compound, symmetry, system, theory, result, lab value
CrVO4-type FePO4, -, ε_biax = +1% in the (001) plane, PBE, maximum site-projected spin moment 3.990 μ_B; strain-induced change in total energy 1.408 meV per atom; mean in-plane stress σ_∥ (positive = tensile) 2.290 GPa, "FePO4 (Pnma): ordered moment 4.15 μB (for Fe, at 2 K, by neutron diffraction, on a powder)"
brucite-type H2NiO2, -, "2D sheet, N = 2 layers", LDA+U, maximum site-projected spin moment 1.690 μ_B, -
Ba2LaIrO6, R-3, -2.4% biaxial strain in the (0001) plane, HSE06, maximum site-projected spin moment 1.292 μ_B, -
ScFeCl6, "R3, rhombohedral", "2D sheet, N = 2 layers", LAK, maximum site-projected spin moment 4.054 μ_B, -